With r2SCAN meta-GGA, we obtain for Mn2GaC (R-3m) an ε′(633 nm) of 5.2 and an imaginary relative permittivity (2nk) at 633 nm of 29.

Calculations on MgCdO2 (R3m) with PET-OMat-S (machine-learned potential) yield a C44 of 26.12 GPa, a Poisson's ratio (Voigt–Reuss–Hill average) of 0.352, a v_L (polycrystal) of 5.408 km s⁻¹, a polycrystalline shear wave velocity of 2.586 km s⁻¹ and a θ_D from elastic constants of 354.7 K.

With r2SCAN+rVV10, we obtain for Rb3Pb2Br2Cl5 (I4/mmm) a CBM effective mass of 0.41 m_0.

With r2SCAN meta-GGA, we obtain for AcScNpO6 (P-31c) a μ_0M of 0.082 T.

Calculations on Ta2Nb2Mo3 (R-3m) with r2SCAN meta-GGA yield a worst-axis resistivity scaling figure of merit ρ_0 × λ of 7.04 ×10⁻¹⁶ Ω m².

Calculations on Sc2MgIn5 (Pbam) with r2SCAN meta-GGA yield a stiffness matrix element C11 of 125 GPa, a stiffness matrix element C12 of 37.6 GPa, a stiffness matrix element C13 of 38.4 GPa, a stiffness matrix element C22 of 120 GPa, a stiffness matrix element C23 of 41.4 GPa and a stiffness matrix element C33 of 116 GPa.

With r2SCAN+SOC, we obtain for AgZn2InS4 (I-42m, No. 121) a 900 K intrinsic carrier concentration of 4.6e+15 per cm³.

With r2SCAN meta-GGA, we obtain for V15Rh (Pm-3m) an ε′(633 nm) of -0.49 and an imaginary relative permittivity (2nk) at 633 nm of 24.

With r2SCAN meta-GGA, we obtain for CaAlH5 (P2_1/c, No. 14) a dimensionless Fröhlich coupling strength for electrons of 1.56, a stabilisation energy of the electron polaron of 179 meV, an e⁻ polaron eff. mass of 1.1 m_0, a Fröhlich polaron coupling constant for holes of 1.66, a hole polaron binding energy of 190 meV and a hole effective mass including the polaron correction of 1.2 m_0.

With r2SCAN meta-GGA, we obtain for ordered Ga0.125Al0.875N (Cmmm, No. 65) ((001) in-plane biaxial strain of -2%) (remark: without LO-TO splitting) a top zone-centre optical mode of 842 cm^-1.

With r2SCAN+U, we obtain for MgGa2VO6 (P1, No. 1) an O 2p electron count per atom (filled states) of 5.0 and a normalized first moment of the occupied O 2p projected density of states about the VBM of -3.52 eV.

Calculations on NbC2H6SeCl5 (Cmc21) with r2SCAN+rVV10 yield a normalized first moment of the occupied Se 4p projected density of states about the VBM of -2.24 eV, a Cl 3p electron count per atom (filled states) of 5.3 and a normalized first moment of the occupied Cl 3p projected density of states about the VBM of -2.43 eV.

With r2SCAN meta-GGA, we obtain for Ga3Cm(BO3)4 (R32) a net magnetisation of 7 μB per formula unit and a μ_0M of 0.42 T.

Calculations on GeWF6 (R-3) with r2SCAN+U (remark: has imaginary modes; without LO-TO splitting) yield a top zone-centre optical mode of 607 cm^-1.

With r2SCAN meta-GGA, we obtain for NbCo (Pnma, No. 62) (remark: The state that began with all its spins parallel has lost its moments, and lies 40 meV per spin above this order in r2SCAN, which is far less than parallel spins do in the model. So its spins don't follow the model, and none of these values can be relied on) a critical temperature for antiferromagnetic order of 296 K, a mean-field estimate of the ordering temperature of 376 K, a Curie–Weiss θ of -510 K, a spin-wave bandwidth of 281 meV, a maximum magnon velocity v_max of 120 km s⁻¹ and a slowest magnon speed of 93 km s⁻¹.

With r2SCAN meta-GGA, we obtain for Dy/Sm site exchange in Sm3DyHo4 (Pmn2_1, No. 31) (charge: 0) a defect formation energy E_form of a closely spaced antisite pair of 0.00 eV.

Calculations on RaSrGa4O8 (Imm2, No. 44) with r2SCAN meta-GGA yield a hole eff. mass (a direction) of 2.5 m_0, an effective mass of holes in the c direction of 6.3 m_0 and a hole effective mass along the b axis of 8.3 m_0.

Calculations on Ca2AlSn2 (C2/m, No. 12) with r2SCAN meta-GGA yield a Ca 3d PDOS at E_F (states/eV/Ca atom) of 0.25, an Al 3p PDOS at E_F (states/eV/Al atom) of 0.16, a Sn 5s PDOS at E_F (states/eV/Sn atom) of 0.032 and a Sn 5p PDOS at E_F (states/eV/Sn atom) of 0.28.

Calculations on GeS2 (P4_12_12, No. 92) with HSE06 hybrid DFT yield a CBM effective mass of 0.66 m_0.

With r2SCAN+rVV10, against HSE06's band edges, we obtain for the Sb_{Te} defect in CdBeTe2 (Pna2_1, No. 33) a defect acceptor level above the valence band edge of 0.67 eV and an ionisation energy of the defect's deepest level with respect to the closer band edge of 0.67 eV.

Calculations on zircon-type YVO4 with MACE-MPA-0 (machine-learned potential) yield a cell volume per atom of 13.9 Å³ per atom. Experiment gives it a volume of 13.28 Å³/atom (diffraction).

With MACE-MPA-0 (machine-learned potential), we obtain for U2Fe3Sn (P6_3/mmc, No. 194) (remark: without LO-TO splitting) a top zone-centre optical mode of 229 cm^-1.

Calculations on the O_{i} defect in Sr3MgPtO6 (R-3c, No. 167) with HSE06 hybrid DFT yield an ε(+/0) − E_v of 0.33 eV, an E_c − ε(+/0) of 4.16 eV, an ε(0/-) − E_v of 2.35 eV, an E_c − ε(0/-) of 2.14 eV, an ε(-/2-) − E_v of 2.44 eV and an E_c − ε(-/2-) of 2.05 eV.

With HSE06+BSE, we obtain for PbTiGe2O7 (C2) (on the lattice of CaTiGe2O7) a lowest direct exciton binding energy of 0.808 eV, a photon energy of the first optically allowed exciton resonance of 3.031 eV and a n(589 nm) with excitonic effects of 2.308.

With r2SCAN meta-GGA, we obtain for RbAgBiF5 (C2/c) an average volume of rubidium atoms by Bader partitioning of 27.1 Å³, an average volume of silver atoms by Bader partitioning of 24.7 Å³, an average volume of bismuth atoms by Bader partitioning of 17.8 Å³ and an average volume of fluorine atoms by Bader partitioning of 17.6 Å³.

Calculations on ordered Sn0.375Si0.125Ge0.5 (Amm2, No. 38) ((100) in-plane biaxial strain of -0.5%) with DFT (PBEsol) yield a theoretical band gap of 0.00 eV.

Calculations on Co2Si(101) deposited on AgCuS(110) with r2SCAN+rVV10 yield a shortest nearest-neighbour distance across the interface of 2.21 Å and an interface dipole Δ of -0.0808 eV.

With r2SCAN+SOC, we obtain for BaAgAuSiTe4 (C2, No. 5) (remark: The undoped crystal's own electrons and holes change the coefficient by 10 μV/K or more up to 10¹⁸ per cm³ at 300 K, up to 10¹⁹ at 600 K and up to 10¹⁹ at 900 K, and the second set's often at heavier doping and lower temperature too. Those values hang on the gap, and on giving electrons and holes the same relaxation time. r2SCAN usually makes a gap too narrow. HSE06 gives these bands a gap of 0.44 eV) an intrinsic S(300 K) along the σ_max axis of 75 μV K⁻¹, an intrinsic S(600 K) along the σ_max axis of 125 μV K⁻¹, an intrinsic S(900 K) along the σ_max axis of 116 μV K⁻¹, a thermopower S at 300 K (undoped, direction of second-highest electrical conductivity) of -106 μV K⁻¹, a thermopower S at 600 K (undoped, direction of second-highest electrical conductivity) of -60 μV K⁻¹ and a thermopower S at 900 K (undoped, direction of second-highest electrical conductivity) of -45 μV K⁻¹.

Calculations on Ti3MoAl2C2 (P3m1, No. 156) with PET-OMat-S (machine-learned potential) yield a C44 of 115.4 GPa, a Poisson's ratio (Voigt–Reuss–Hill average) of 0.195, a v_L (polycrystal) of 7.881 km s⁻¹, a polycrystalline shear wave velocity of 4.850 km s⁻¹ and a θ_D from elastic constants of 665.3 K.

With r2SCAN+D3(BJ), we obtain for C22F14 (P2_1/c, No. 14) a CBM effective mass of 2.32 m_0.

With DFT-LDA, we obtain for Ti2ZrS5Se (P3m1) an average DOS within approximately ±0.2 eV of the Fermi level of 0.169 states/eV per atom.

Calculations on CuSbAsO6 (C2/c, No. 15) with r2SCAN+U yield a critical temperature for antiferromagnetic order of 8.9 K, a mean-field estimate of the ordering temperature of 16 K, a Curie–Weiss θ of -13 K, a spin-wave bandwidth of 8.7 meV, a maximum magnon velocity v_max of 7.1 km s⁻¹ and a slowest magnon speed of 1.6 km s⁻¹.